DFT results

Compound	Symmetry	Case	expt.	Theory	Remark	Result
thorium hafnium oxide ThHfO$_4$	No. 15	(010) slab, against: InP	-	band alignment (HSE06, as a correction to r2SCAN)	about 0.9 eV less on a face of like energy	HSE06 hole injection barrier from InP 2.77 eV
Y(0001) on TaN(001) (rock salt structure)	-	-	-	r2SCAN+rVV10	this method failed its lab check	contact angle 0 deg
R-3m AgScO2(0001) on 6H SiC(0001)B	-	-	-	r2SCAN+rVV10 with HSE06 band edges	-	valence band offset ΔE$_v$ (positive if lower in SiC) -1.52 eV; conduction band offset ΔE$_c$ (positive if lower in SiC) -0.91 eV
calcium iron vanadium oxide Ca$_2$FeVO$_6$	No. 14	-	-	r2SCAN meta-GGA	-	Θ$_{CW}$ -232 K
KEr(SO$_4$)$_2$	No. 14	(010) slab, terminated by O over K	-	r2SCAN meta-GGA	-	specific surface energy 0.22 J/m^2
sidorenkite (Na$_3$Mn(CO$_3$)(PO$_4$))	-	-	-	r2SCAN+U	-	effective electron mass at 23° to the a direction 0.56 m0; electron m* (∥ b) 0.57 m0; conduction-band effective mass at 7° from [101] 0.61 m0
nickel boride Ni$_4$B$_3$	No. 62	-	formation enthalpy = -179.1 kJ/mol (orthorhombic, 298 K)	r2SCAN meta-GGA	-	heat of formation -0.28 eV atom⁻¹
lithium tantalum niobium oxide Li$_2$TaNbO$_6$	No. 146	-	-	r2SCAN meta-GGA	-	mass-specific heat capacity at 300 K 0.503 J/g·K
Na5AgF6	C2/m	-	-	r2SCAN meta-GGA	-	heat of formation -2.64 eV atom⁻¹
nickel palladium telluride Ni$_2$PdTe$_2$	No. 11	-	-	r2SCAN meta-GGA	-	shear modulus of elasticity 23 GPa; Young's modulus of elasticity 62 GPa
chromium ruthenium antimonide CrRuSb$_6$	No. 12	-	-	r2SCAN+rVV10	-	heat of formation -0.09 eV atom⁻¹
ZnGa$_{11}$ intermetallic	No. 191	-	-	r2SCAN meta-GGA	-	imaginary part of the interband dielectric function at 0.5 eV 273; imaginary part of the interband dielectric function at 0.75 eV 132; imaginary part of the interband dielectric function at 1 eV 100; imaginary part of the interband dielectric function at 1.25 eV 50; imaginary part of the interband dielectric function at 1.5 eV 31; imaginary part of the interband dielectric function at 2 eV 13
GaAl$_2$B$_2$As$_5$	No. 160	-	-	r2SCAN meta-GGA	-	hole effective mass m$_h$* harmonically averaged over directions 0.196 m0
Hf2CuZn6	P-3m1	(0001) surface, 11.1 Å film	-	r2SCAN+D3(BJ)-ATM+SOC	-	density of states within about 0.2 eV of the Fermi energy 0.788 states/eV per atom
LaY2Ni4Al2	C2/m	-	-	r2SCAN meta-GGA	-	Drude plasma energy ħΩ_p 3.12 eV; root mean square (RMS) electron velocity on the Fermi surface 3.19 ×10⁵ m/s; ρ$_{0λ}$ product 18.4 ×10⁻¹⁶ Ω m²; lowest free-carrier plasma energy 2.27 eV; maximum Drude plasma frequency 4.07 eV; ρ$_{0λ}$ along the best axis 12.5 ×10⁻¹⁶ Ω m²
potassium aluminum telluride KAlTe$_2$	No. 140	CB electrons	-	HSE06 with spin–orbit coupling	-	Seebeck coefficient at 600 K and a carrier concentration of 1e+18 cm⁻³ -451 μV/K; Seebeck coefficient at 600 K and a carrier concentration of 1e+19 cm⁻³ -259 μV/K; Seebeck coefficient at 600 K and a carrier concentration of 1e+20 cm⁻³ -115 μV/K
Ti$_5$Ge$_2$Bi	No. 140	-	-	r2SCAN meta-GGA	-	Ti 3d contribution to N(E$_F$) in states per eV per Ti atom 1.38; Ge 4s contribution to N(E$_F$) in states per eV per Ge atom 0.007; Ge 4p contribution to N(E$_F$) in states per eV per Ge atom 0.11; Bi 6s contribution to N(E$_F$) in states per eV per Bi atom 0.013; Bi 6p contribution to N(E$_F$) in states per eV per Bi atom 0.074
zinc-blende AlSb (100) covered by marcasite-type NiSb$_2$ (101), coincidence cell 2	-	-	-	r2SCAN+rVV10	-	shortest interatomic distance across the interface 2.36 Å; interface dipole potential 0.0353 eV
41.3TiO$_2$–32.8HfO$_2$–20.1ZrO$_2$–5.8Nb$_2$O$_5$ glass (mol%)	-	-	-	r2SCAN+rVV10	a learned potential made the glass	density ρ 6.09 g/cm^3
Mg$_3$PtZn$_2$ intermetallic	No. 123	keeping the Mg$_3$PtAu$_2$ lattice	-	HISS	-	computed bandgap 0.00 eV
thallium manganese chromium oxide TlMnCr$_2$O$_8$	No. 12	-	-	r2SCAN+U	-	V$_{zz}$ at the Cr nucleus -1.25 ×10²¹ V/m²; η$_Q$(Cr) 0.11; Cr quadrupolar coupling constant C$_Q$ (absolute value) 4.53 MHz; highest Cr NQR frequency 2.27 MHz
cesium chloride CsCl$_3$	No. 166	-	-	HSE06 hybrid DFT	-	density ρ 1.978 g/cm^3; mean nearest-neighbor separation 2.586 Å; lattice parameter a 5.721 Å; c-axis lattice parameter 21.26 Å; average distance from the Cl site to its first coordination shell 2.268 Å
CuC12N4H8Br2	P-1	-	volume = 12.29 Å³/atom (298 K, diffraction)	r2SCAN+rVV10	-	volume 11.6 A^3/atom
calcium tin oxide CaSn$_2$O$_3$	No. 62	-	-	HSE06 hybrid DFT	-	computed bandgap 2.11 eV
cadmium zinc selenide CdZn$_4$Se$_5$	No. 160	$\mathrm{Zn_{Cd}}$, defect formation energy minimized over growth conditions	-	r2SCAN with HSE06 band edges	Its formation energy is below zero at every Fermi level, so either the crystal takes up this defect in bulk, or a competing phase that would limit it isn't listed	ΔE$_f$(q = +1) with the Fermi energy at the VBM 0.11 eV; ΔE$_f$(q = 0) with the Fermi energy at the VBM -0.20 eV
magnesium zinc selenide MgZn$_3$Se$_4$	No. 215	$\mathrm{V_{Mg}}$, defect formation energy minimized over growth conditions	-	r2SCAN with HSE06 band edges	further charges may be stable	formation energy with the Fermi level at midgap 1.31 eV
zirconium osmium germanide ZrOsGe	No. 189	-	-	the RPA on formation and cohesion (on r2SCAN's orbitals)	-	cohesive energy in the random-phase approximation 6.83 eV atom⁻¹
Ga$_3$NP$_2$	No. 119	[001] axis strained uniaxially by -3%	-	DFT (PBEsol)	-	elastic strain energy 4.987 meV/atom; longitudinal stress in uniaxial tension (+) or compression (−) -2.899 GPa
SrAu$_2$Sn$_2$ intermetallic	No. 129	(001) slab, terminated by a half layer of Au over Sn	-	r2SCAN meta-GGA	-	mean of the two principal surface stresses (tension positive) 0.8 N/m
K$_3$LuGe$_2$O$_7$	No. 194	-	-	r2SCAN meta-GGA	-	volume 16.8 A^3/atom
cubic Laves phase NdMg$_2$	-	-	-	r2SCAN meta-GGA	-	shortest Mg–Mg distance 3.07 Å; d$_{NN}$(Nd–Mg) 3.60 Å
GaAl$_2$P$_2$As	No. 156	-	-	B3PW91	-	computed bandgap 2.40 eV